Calculated properties

Compound & Symmetry & System & lab value & Theory & Result \\
\hline
rocksalt GaAs & - & on the lattice of GaP & unstrained GaAs (F-43m): Young's modulus = 116 GPa, Poisson's ratio = 0.244 (isotropic average of measured elastic constants); unstrained GaAs (phase not stated): shear modulus = 46.6 GPa (isotropic average) & PET-MAD-S 1.6 (machine-learned potential) & shear modulus (Hill average) 52.82 GPa; Young's modulus (Hill average) 141.5 GPa; elastic constant C11 295.8 GPa; elastic constant C12 72.00 GPa; elastic constant C44 30.26 GPa; Poisson's ratio (Hill average) 0.339 \\
Ba2Ag3Se2S2 & I4/mmm & - & - & PET-MAD-S 1.6 (machine-learned potential) & shear modulus (Hill average) 19.81 GPa; Young's modulus (Hill average) 51.71 GPa; elastic constant C11 111.7 GPa; elastic constant C12 21.05 GPa; elastic constant C13 27.49 GPa; elastic constant C33 49.00 GPa \\